1. BaPd6Sb4 (P-6m2): DFT-r2SCAN resistivity times mean free path along worst axis 21.5 ×10⁻¹⁶ Ω m²
2. Ti2La2O7 (P21, #4): DFT-HSE06 theoretical least direct gap 4.47 eV [expt.: optical gap = 4.0 eV]
3. GaYGe (P3m1, #156): DFT-r2SCAN plasma frequency 2.35 eV, rms Fermi velocity 5.91 ×10⁵ m/s, resistivity times mean free path 56.1 ×10⁻¹⁶ Ω m², lowest plasma frequency 2.08 eV, highest plasma frequency 2.47 eV, resistivity times mean free path along best axis 52.2 ×10⁻¹⁶ Ω m²
4. MnCo3 (Pm-3m): DFT-r2SCAN site moments (Mn) 3.49 μB, site moments (Co) 1.92 μB [expt.: Co0.75Mn0.25 (alloy, Fm-3m): ordered moment = 0.21 μB (for Mn, average moment), ordered moment = 0.6 μB (for Co, average moment)]
5. InAs(110)/BaCu2Se2(001) heterointerface: r2SCAN+rVV10 with HSE06 band edges valence offset (film less substrate) 0.333 eV, conduction offset (film less substrate) -1.07 eV
6. Ta2MnMg2O8 (C2/c, #15): r2SCAN+U sizes of spin moments (with spin-orbit coupling, Mn) 4.22 μB
7. AuAgBaF6 (C2, #5), sheared by +4.5% between the [001] and [010] axes: r2SCAN+D3(BJ)-ATM energy relative to the unstrained cell 0.082 meV/atom, shear stress 0.040 GPa
8. Sn3CdTe4 (P4/mmm, #123): WC density of states within about 0.2 eV of the Fermi level 0.205 states/eV per atom